| Formula | Symmetry | Case | Functional | ΔEf [eV per atom] | experimental value |
|---|---|---|---|---|---|
| W2RhAl5 | P4/mmm | - | PBEsol | -0.11 | - |
| KTlTe2 | No. 140 | - | PBE | -0.52 | - |
| cinnabar HgTe | P3121 | - | r2SCAN+rVV10 | -0.15 | HgTe (F-43m): formation enthalpy = -7.6 kcal/mol (298 K) |
| Ag2Se (silver selenide) | No. 227 | - | PBE | 0.03 | Ag2Se (P212121): formation enthalpy = -42.72 kJ/mol (powder, 298.15 K, EMF of solid-state galvanic cells) |
| BiCdSe2Cl | No. 12 | - | r2SCAN+rVV10 | -0.78 | - |
| NaCoMn2O6 | Cm | - | r2SCAN+U | -1.77 | - |
| CdPtCl4 | No. 112 | - | r2SCAN | -0.91 | - |
| Ni3SnIn2 | No. 187 | - | r2SCAN | -0.24 | - |
| K2PoF6 | No. 162 | - | r2SCAN | -2.69 | - |
| ZrSiC2 | P3m1 | - | PBE | -0.04 | - |
| Ag2Cd3 | No. 164 | - | r2SCAN+rVV10 | 0.01 | - |
| Zr(HPO3)2 (zirconium phosphite) | No. 164 | - | r2SCAN | -2.31 | - |
| Na3Cr2O4F | No. 160 | - | PBE | -2.04 | - |
| Bi2O3 (bismuth oxide) | No. 167 | spin-unpolarized | r2SCAN | -1.24 | Bi2O3 (monoclinic, P21/c): formation enthalpy = -574 kJ/mol (298 K) |
| K2HgTe2 | No. 72 | - | r2SCAN | -0.91 | - |
| LiRhGeO4 | No. 74 | - | r2SCAN | -1.68 | - |